Calculated properties

manganese aluminate spinel | PBE+U | isotropic shear modulus: 78.9 GPa | isotropic Young's modulus: 206 GPa | isotropic Poisson's ratio: 0.307 | elastic constant C11: 244 GPa | elastic constant C12: 144 GPa | elastic constant C13: 144 GPa; vs lab value: shear modulus 88.7 GPa (single crystal, Brillouin scattering), C11 271.3 GPa (single crystal, Brillouin scattering), C12 164.8 GPa (single crystal, Brillouin scattering)
CaCu5-type LaNi5 (space group P6/mmm) | revPBE+D3 | isotropic shear modulus: 70.1 GPa | isotropic Young's modulus: 182 GPa | isotropic Poisson's ratio: 0.298 | elastic constant C11: 230 GPa | elastic constant C12: 114 GPa | elastic constant C13: 93.3 GPa; vs lab value: shear modulus 62.34 GPa (polycrystal, 0 K, resonant ultrasound), Young's modulus 162.8 GPa (0 K, resonant ultrasound), Poisson's ratio 0.31 (ultrasound), C11 190 GPa (hexagonal), C12 96.9 GPa (hexagonal), C13 84.8 GPa (hexagonal)
Al (space group Fm-3m) | r²SCAN+rVV10 | isotropic shear modulus: 44.3 GPa | isotropic Young's modulus: 115 GPa | isotropic Poisson's ratio: 0.297 | elastic constant C11: 146 GPa | elastic constant C12: 68.7 GPa | elastic constant C13: 68.7 GPa; vs lab value: shear modulus 26.1 GPa, Young's modulus 68.9 GPa (wire), Poisson's ratio 0.33 (cast), C11 108 GPa (fcc), C12 61.3 GPa (fcc)